Computed values

When ZnPt₂Ge₂ (P-3m1, no. 164) (under 8 GPa) is calculated with HSE, the near-Fermi-level density of states (DOS, window half-width ≈ 0.2 eV) is 0.213 states/eV per atom. When ZnY₂Si (P4/mmm, no. 123) (constrained to the La₂ZnSi lattice) is calculated with r²SCAN (remark: doubtful), the near-Fermi-level density of states (DOS, window half-width ≈ 0.2 eV) is 0.527 states/eV per atom. We ran GGA-PBEsol on Nb4C2SiSn (P-6m2) and found that its near-Fermi-level density of states (DOS, window half-width ≈ 0.2 eV) is 0.477 states/eV per atom, its Hill shear modulus is 98.40 GPa, its Hill-averaged Young's modulus is 252.9 GPa, its single-crystal elastic constant C11 is 295.2 GPa, its single-crystal elastic constant C12 is 125.9 GPa and its single-crystal elastic constant C13 is 156.4 GPa. We ran GGA-PBEsol on NiCoHfSi₂ (Cccm, no. 66) and found that its near-Fermi-level density of states (DOS, window half-width ≈ 0.2 eV) is 0.584 states/eV per atom. When CdCa₂NSb (P4/mmm, no. 123) (constrained to the Ca₂ZnNSb lattice) is calculated with r²SCAN, the near-Fermi-level density of states (DOS, window half-width ≈ 0.2 eV) is 0.045 states/eV per atom. We ran r²SCAN on In₄CuNi₂ (R-3m, no. 166) and found that its near-Fermi-level density of states (DOS, window half-width ≈ 0.2 eV) is 0.512 states/eV per atom, its Hill shear modulus is 23.52 GPa, its Hill-averaged Young's modulus is 64.74 GPa, its single-crystal elastic constant C11 is 115.8 GPa, its single-crystal elastic constant C12 is 73.78 GPa and its single-crystal elastic constant C13 is 76.05 GPa. We ran GGA-PBEsol on a (11-20) slab of Ir₂Fe (P-3m1, no. 164) (slab thickness = 4.0 Å) and found that its near-Fermi-level density of states (DOS, window half-width ≈ 0.2 eV) is 1.374 states/eV per atom, its spin polarization P close to the Fermi level is -7.60 % and its highest spin magnetic moment among all atomic sites is 2.540 Bohr magnetons. When anti-CdI2-type ditantalum carbide is calculated with GW (G0W0 from PBEsol), the near-Fermi-level density of states (DOS, window half-width ≈ 0.2 eV) is 0.237 states/eV per atom. When PtCo₃N (Pm-3m, no. 221) is calculated with GGA-PBEsol, the near-Fermi-level density of states (DOS, window half-width ≈ 0.2 eV) is 1.022 states/eV per atom, the spin polarization P close to the Fermi level is -63.71 %, the Hill shear modulus is 116.3 GPa, the Hill-averaged Young's modulus is 304.6 GPa, the single-crystal elastic constant C11 is 459.5 GPa and the single-crystal elastic constant C12 is 169.2 GPa. When RbLiHgF6 (P312) is calculated with LDA+U (remark: doubtful: a missing or small moment may come from starting with too little spin, or none), the near-Fermi-level density of states (DOS, window half-width ≈ 0.2 eV) is 1.055 states/eV per atom. When Ni₄PtCo₃ (Cm, no. 8) is calculated with HSE, the near-Fermi-level density of states (DOS, window half-width ≈ 0.2 eV) is 0.218 states/eV per atom, the spin polarization P close to the Fermi level is -7.70 % and the highest spin magnetic moment among all atomic sites is 2.198 Bohr magnetons. When L12 Ni₃Pt (Pm-3m, no. 221) (+2% isotropic strain within the (110) plane) is calculated with AM05, the near-Fermi-level density of states (DOS, window half-width ≈ 0.2 eV) is 1.734 states/eV per atom, the average Fermi velocity is 2.414 10⁵ m/s, the spin polarization P close to the Fermi level is -65.52 % and the highest spin magnetic moment among all atomic sites is 0.676 Bohr magnetons. When a (100) slab of CaSrSi₄ (I-4m2, no. 119) (slab thickness = 8.6 Å) is calculated with LDA, the near-Fermi-level density of states (DOS, window half-width ≈ 0.2 eV) is 0.336 states/eV per atom. When Nb₃N (P-6m2, no. 187) (constrained to the Re₃N lattice) is calculated with WC, the near-Fermi-level density of states (DOS, window half-width ≈ 0.2 eV) is 0.766 states/eV per atom and the average Fermi velocity is 3.904 10⁵ m/s. We ran GGA-PBEsol on Ir₂Cr (Cmcm, no. 63) and found that its near-Fermi-level density of states (DOS, window half-width ≈ 0.2 eV) is 0.695 states/eV per atom. We ran vdW-DF-C09 on a (101) slab of ZnNb₂Hf₂ (I4/mmm, no. 139) (slab thickness = 9.8 Å) and found that its near-Fermi-level density of states (DOS, window half-width ≈ 0.2 eV) is 1.232 states/eV per atom. When TaMoPd2 (Cmmm) is calculated with AM05, the near-Fermi-level density of states (DOS, window half-width ≈ 0.2 eV) is 0.715 states/eV per atom and the average Fermi velocity is 4.095 10⁵ m/s. We ran WC on a (110) slab of Cu₇Ag₃ (Pmmm, no. 47) (slab thickness = 4.0 Å) (remark: doubtful) and found that its near-Fermi-level density of states (DOS, window half-width ≈ 0.2 eV) is 0.266 states/eV per atom. When a (11-20) slab of ZrSc₂N₂ (R-3m, no. 166) (slab thickness = 11.2 Å) is calculated with HSE, the near-Fermi-level density of states (DOS, window half-width ≈ 0.2 eV) is 0.387 states/eV per atom. When SrCu2Sn (R-3m) is calculated with HSE, the near-Fermi-level density of states (DOS, window half-width ≈ 0.2 eV) is 0.218 states/eV per atom and the average Fermi velocity is 8.604 10⁵ m/s. When AlCu₂Ca (R-3m, no. 166) is calculated with HSE, the near-Fermi-level density of states (DOS, window half-width ≈ 0.2 eV) is 0.351 states/eV per atom and the average Fermi velocity is 8.968 10⁵ m/s. We ran r²SCAN on NiSi (C2/m) (on the lattice of PtSi) and found that its near-Fermi-level density of states (DOS, window half-width ≈ 0.2 eV) is 0.469 states/eV per atom, its average Fermi velocity is 6.841 10⁵ m/s, its intraband plasma frequency ω_p (isotropic average) is 6.115 eV and its (ρλ)_avg over directions is 9.824 10⁻¹⁶ Ω m². In experiments on unstrained NiSi (Pnma), the plasma energy is 3.8 eV (Drude fit to optical constants). We ran LDA on a (10-10) slab of Ni₅Ir (P-62m, no. 189) (slab thickness = 3.8 Å) and found that its near-Fermi-level density of states (DOS, window half-width ≈ 0.2 eV) is 1.952 states/eV per atom, its spin polarization P close to the Fermi level is -39.62 % and its highest spin magnetic moment among all atomic sites is 0.770 Bohr magnetons. We ran r²SCAN on Ti4Fe5Ga (P4/mmm) and found that its near-Fermi-level density of states (DOS, window half-width ≈ 0.2 eV) is 0.294 states/eV per atom.